{"compound": "Zn₂Mg₆La", "space_group": "P4/mmm", "method": "r2SCAN meta-GGA", "width of hyperbolic range [eV]": 0.00, "mean interband ε2 from 800 to 2500 nm": 44}
{"compound": "Al₂TeS", "space_group": "C2/m", "method": "rev-vdW-DF2", "volume [Å³/atom]": 26.8}
{"compound": "Cu₂BaO₂", "space_group": "I4₁/amd", "method": "a learned potential, at 300 K with vibrations, on a structure that the potential relaxed and DFT didn't", "volume at 300 K with vibrations by a learned potential [Å³ per atom]": 16.49, "lab value": "volume = 16.48 Å³/atom (diffraction)"}
{"compound": "IrRh₂La₆Te₃", "space_group": "C2/m", "system": "Mössbauer hyperfine parameters of 193Ir", "method": "r2SCAN+rVV10", "isomer shift against Ir metal (Ir) [mm/s]": 3.72}
{"compound": "Al₂Mg₃", "space_group": "Cmmm", "method": "r2SCAN meta-GGA", "formation energy [eV/atom]": 0.04}
{"compound": "Mg3CdB8", "space_group": "P6/mmm", "method": "MACE-MPA-0 (machine-learned potential)", "volume [Å³/atom]": 9.8}
{"compound": "CuCaB", "space_group": "P6̄m2", "method": "N12", "remark": "doubtful: it relaxed to a cell whose proportions differ from the given one's by over 8%", "volume [Å³/atom]": 15.4}
{"compound": "1T-TaS₂", "space_group": "P3̄m1", "method": "rev-vdW-DF2", "formation energy [eV/atom]": -1.19, "lab value": "TaS2 (phase not stated): formation enthalpy = -84.6 kcal/mol (298 K)"}
{"compound": "amorphous Al3O3N", "system": "interstitial Al", "method": "HSE06 hybrid DFT", "remark": "this method failed its lab check in oxides; a learned potential made the glass", "standard deviation over sites of the transition level above valence band (+3/+2) [eV]": 1.15, "standard deviation over sites of the transition level above valence band (+2/+1) [eV]": 0.92, "standard deviation over sites of the transition level above valence band (+3/+1) [eV]": 0.98}
{"compound": "FeSbS", "space_group": "Pbca", "method": "r2SCAN meta-GGA", "electrons per atom (filled shells, Fe 3d)": 7.0, "band centre from the valence band top (filled shells, Fe 3d) [eV]": -1.51, "electrons per atom (filled shells, Sb 5s)": 1.7, "band centre from the valence band top (filled shells, Sb 5s) [eV]": -9.15, "electrons per atom (filled shells, Sb 5p)": 3.1, "band centre from the valence band top (filled shells, Sb 5p) [eV]": -3.41}
{"compound": "CdCN2", "space_group": "R-3m", "method": "GGA-PBEsol", "volume [Å³/atom]": 13.1, "lab value": "volume = 13.10 Å³/atom (diffraction)"}
{"compound": "In₂Co₂O₇", "space_group": "I4₁/amd", "method": "r2SCAN+U", "net magnetic moment [μB/atom]": 0.00}
{"compound": "Pd5AlSn", "space_group": "P4/mmm", "system": "119Sn Mössbauer spectrum", "method": "r2SCAN meta-GGA", "isomer shift against CaSnO3 or SnO2 (Sn) [mm/s]": 1.68, "quadrupole splitting (Sn) [mm/s]": 0.74, "field gradient Vzz (Sn) [×10²¹ V/m²]": -8.98, "field gradient's asymmetry (Sn)": 0.00}
{"compound": "grossite (Al₄CaO₇)", "method": "a hybrid's calculation of manganese's light (HSE06 ΔSCF on r2SCAN+U's structure, scaled to measurement)", "energy of Mn²⁺'s emission [eV]": 2.263}
{"compound": "TiPdGe", "space_group": "P31m", "method": "SCAN+rVV10", "remark": "doubtful: the average over energy may be far from the value at the Fermi level itself, and can even change the other way", "density of states within about 0.4 eV of the Fermi level [states/eV per atom]": 0.576}
{"compound": "CaGeO₃", "space_group": "C2/c", "system": "neutral calcium-on-germanium antisite defect (Ca_Ge), periodic cell with 40 atoms", "method": "GGA-PBEsol", "remark": "doubtful", "largest spin moment on one atom [μB]": 0.568}
{"compound": "MnCd₂S₃", "space_group": "P6₃mc", "system": "(112̄0)-plane biaxial strain: +3%", "method": "HSE06 hybrid DFT", "remark": "not the ground state", "lattice constant a [Å]": 4.187, "lattice constant c [Å]": 20.61, "density [g/cm³]": 4.115, "mean distance to the nearest neighbour [Å]": 2.522, "shortest distance from Cd to its first shell of neighbours [Å]": 2.556, "longest distance from Cd to its first shell of neighbours [Å]": 2.588}
{"compound": "Au₂BrI", "space_group": "P4₂cm", "system": "nanosheet, 2L", "method": "r2SCAN meta-GGA", "mean electron effective mass [m_e]": 1.09}
{"compound": "PtPrF₇", "space_group": "P2₁/c", "method": "r2SCAN meta-GGA", "elastic constant (C44) [GPa]": 49.8, "elastic constant (C55) [GPa]": 41.2, "elastic constant (C66) [GPa]": 32.0, "elastic constant (C15) [GPa]": 22.4, "elastic constant (C25) [GPa]": -13.1, "elastic constant (C35) [GPa]": 3.0}
{"compound": "TaRuAl", "space_group": "Imma", "method": "PET-OMat-S (machine-learned potential)", "volume [Å³/atom]": 15.4}
{"compound": "LaCsI₄", "space_group": "Cmc2₁", "method": "r2SCAN+rVV10", "energy above hull [meV/atom]": 70, "cohesive energy [eV/atom]": 3.52, "density [g/cm³]": 4.29, "formation energy with spin-orbit coupling [eV/atom]": -1.706}
{"compound": "Zn₂Cd₅Se₃Te₄", "space_group": "R3m", "system": "+1.12% [11̄00]/[112̄0] shear strain", "method": "GGA-PBEsol", "remark": "doubtful: the gap is so narrow that the bands may be crossed or inverted", "theoretical band gap [eV]": 0.14}
{"compound": "InP (111)B covered by SrCl₂ (111)", "method": "r2SCAN+rVV10 with HSE06 band edges", "valence offset (film less substrate) [eV]": -4.20, "conduction offset (film less substrate) [eV]": 1.07}
{"compound": "Be₂Te₇Cl₆", "space_group": "Pnnm", "system": "chlorine-site oxygen (O_Cl), 8h position, fractional coordinates 0.14, 0.15, 0.15", "method": "r2SCAN+rVV10 with HSE06 band edges", "zero phonon line (electron capture at charge 0) [eV]": 1.11, "relaxation energy (electron capture at charge 0) [eV]": 0.34, "mean phonon energy (electron capture at charge 0) [meV]": 42, "classical barrier to nonradiative capture (electron capture at charge 0) [eV]": 0.43, "emission peak if radiative (electron capture at charge 0) [eV]": 0.77, "emission width at 300 K (electron capture at charge 0) [eV]": 0.34}
{"compound": "Ru₂ScY", "space_group": "Fm3̄m", "method": "r2SCAN meta-GGA", "states at the Fermi level [per eV per atom]": 0.64}
{"compound": "Y2MnO4(AsO4)", "space_group": "I-4m2", "method": "HSE06 hybrid DFT", "electronic permittivity": 3.64, "refractive index": 1.91, "birefringence": 0.183, "reflectance below the gap": 0.097, "electronic polarisability [Å³ per formula unit]": 17.5}
{"compound": "NbBa₃KO₆", "space_group": "R3̄c", "system": "at T = 300 K", "method": "r2SCAN meta-GGA", "frequency below which heat is carried (50%) [cm-1]": 44, "frequency below which heat is carried (90%) [cm-1]": 160}
{"compound": "Cu₂Pt₄Co", "space_group": "Cmmm", "method": "r2SCAN meta-GGA", "reflectance (450 nm) [%]": 63, "reflectance (550 nm) [%]": 67, "reflectance (633 nm) [%]": 69, "reflectance (650 nm) [%]": 69}
{"compound": "InTaTiC", "space_group": "P6̄m2", "method": "r2SCAN meta-GGA", "volume [Å³/atom]": 15.2}
{"compound": "Ba2La3Sn4", "space_group": "P21/c", "system": "119Sn Mössbauer spectrum", "method": "r2SCAN meta-GGA", "mean isomer shift against CaSnO3 or SnO2 [mm/s]": 1.94}
{"compound": "Hg₃MgS₄", "space_group": "P4̄3m", "method": "r2SCAN with spin–orbit coupling", "remark": "The undoped crystal's own electrons and holes change the coefficient by 10 μV/K or more up to 10¹⁹ per cm³ at 900 K, and the second set's often at heavier doping and lower temperature too. Those values hang on the gap, and on giving electrons and holes the same relaxation time. r2SCAN usually makes a gap too narrow. HSE06 gives these bands a gap of 1.36 eV", "undoped Seebeck coefficient (600 K) [μV/K]": -462, "undoped Seebeck coefficient (900 K) [μV/K]": -288}
{"compound": "CrBaN₃ (101̄)", "space_group": "P2₁/m", "system": "N-terminated, with Ba beneath", "method": "r2SCAN meta-GGA", "outer atoms move out from slab middle (N) [Å]": -0.49}